DFT results

Experimentally, CuBS2 (I-42d) has an optical gap of 3.61 eV (at an unstated temperature, by diffuse reflectance, on a powder).
Task: estimate the HSE06 result for chalcopyrite CuBS<sub>2</sub>.
Answer: calculated bandgap 2.8 eV

Task: estimate the r²SCAN result for tetragonal MnZn<sub>2</sub>Al in P4/mmm.
Answer: V/N 14 Å3/atom

Q: What does r²SCAN give for trigonal Ba<sub>2</sub>Mg<sub>12</sub>Sn<sub>7</sub> in P-3?
A: The ab-plane effective electron mass is 0.61 m0 and the electron effective mass along c is 0.38 m0.

Q: What does r²SCAN with HSE06 band edges give for a tellurium dopant on an antimony site (Te<sub>Sb</sub>) in schafarzikite-type ZnSb<sub>2</sub>O<sub>4</sub> (remark: further charges may be stable)?
A: The (3−/1−) CTL above the VBM is 3.07 eV and the (3−/1−) CTL below the CBM is 0.56 eV.

Task: estimate the PBEsol result for monoclinic In<sub>3</sub>Ga<sub>2</sub>P<sub>2</sub>Sb<sub>3</sub> in C2 (-0.8% biaxial strain in the (010) plane).
Answer: V/N 28 Å3/atom

Task: estimate the r²SCAN+rVV10 result for Bi<sub>2</sub>O<sub>2</sub>Se(103) on a ZnSe(110) substrate.
Answer: W<sub>sep</sub> 0.533 J/m^2, minimum distance across the interface d<sub>min</sub> 1.97 angstrom and interface dipole -0.726 eV

Q: What does HSE06 give for rhombohedral Mg<sub>2</sub>PdSi in R3m?
A: The calculated bandgap is 0.0 eV.

Task: estimate the HSE06 result for monoclinic YAgTeSe in P2<sub>1</sub>.
Answer: high-frequency dielectric constant 8.35, refractive index n 2.89, birefringence δ 0.130, optical reflectivity at photon energies below E<sub>g</sub> 0.236 and electronic polarizability 18.1 Å³ per formula unit

Task: estimate the r²SCAN with HSE06 band edges result for C vacancy in Cs2PtC2 in P-3m1.
Answer: unpaired-electron count n<sub>unp</sub> at a net charge of +2 0.00, unpaired-electron count n<sub>unp</sub> at a net charge of +1 1, unpaired-electron count n<sub>unp</sub> at a net charge of 0 2 and unpaired-electron count n<sub>unp</sub> at a net charge of -1 1

Task: estimate the r²SCAN result for orthorhombic TiGaSn in Cmcm.
Answer: enthalpy of formation -0.2 eV/atom

Q: What does r²SCAN give for orthorhombic HfGa in Pbcm?
A: The density of electronic states at ε<sub>F</sub> is 0.40 per eV per atom.

Task: estimate the r²SCAN result for the (010) surface of VCr2Ga in Ama2 (ending in half a plane of Ga over VCr).
Answer: magnetic moment within the atomic spheres of the uppermost V atoms 2.09 μB and magnetic moment within the atomic spheres of the uppermost Cr atoms 3.25 μB

Q: What does r²SCAN give for monoclinic Cu<sub>2</sub>Be<sub>13</sub>Te<sub>14</sub> in Pm (temperature: 300)?
A: The lattice thermal conductivity along the most conductive direction at room temperature (BTE, r2SCAN) is 10.89 W/m-K, the average LTC at room temperature excluding isotope scattering, from r2SCAN Boltzmann transport calculations is 9.65 W/m-K, the four-phonon scattering rate of heat-carrying phonons normalized to their total rate at room temperature (Boltzmann equation, r2SCAN functional) is 14.0 %, the κ-weighted median phonon MFP (r2SCAN, BTE, 300 K) is 44.5 nm, the phononic thermal conductivity κ<sub>ph</sub> parallel to the crystallographic a axis at room temperature from the BTE at the r2SCAN level is 10.89 W/m-K and the component of the lattice thermal conductivity tensor along b at room temperature (DFT-r2SCAN, BTE) is 10.38 W/m-K.

Task: estimate the r²SCAN result for EuCoGe3 in I4mm (remark: metallic, and in good metals electrons carry most of the heat).
Answer: K/G 1.84, speed of sound (longitudinal) 4.56 km s⁻¹, shear wave velocity 2.56 km s⁻¹, average elastic wave velocity v<sub>m</sub> 2.85 km s⁻¹, Debye temperature (Θ<sub>D</sub>) 323 K and κ<sub>L</sub>,min 0.78 W/m-K

Q: What does r²SCAN give for hexagonal Hf<sub>3</sub>C<sub>2</sub>S in P6<sub>3</sub>/mmc?
A: The single-crystal elastic constant C11 is 389 GPa, the single-crystal elastic constant C12 is 94.7 GPa, the single-crystal elastic constant C13 is 113 GPa, the single-crystal elastic constant C33 is 372 GPa and the single-crystal elastic constant C44 is 151 GPa.

Task: estimate the r²SCAN result for a tellurium dopant on an aluminum site (Te<sub>Al</sub>) in amorphous Al–Mg–O (28.6 at.% Al, 14.3 at.% Mg and 57.1 at.% O) (mean over sites) (remark: the same calculation in HSE06 failed its lab check; a learned potential made the glass).
Answer: (2+/3+) CTL above the VBM 0.44 eV, (1+/2+) CTL above the VBM 0.08 eV, (0/1+) CTL above the VBM 2.96 eV and (1+/3+) CTL above the VBM 0.26 eV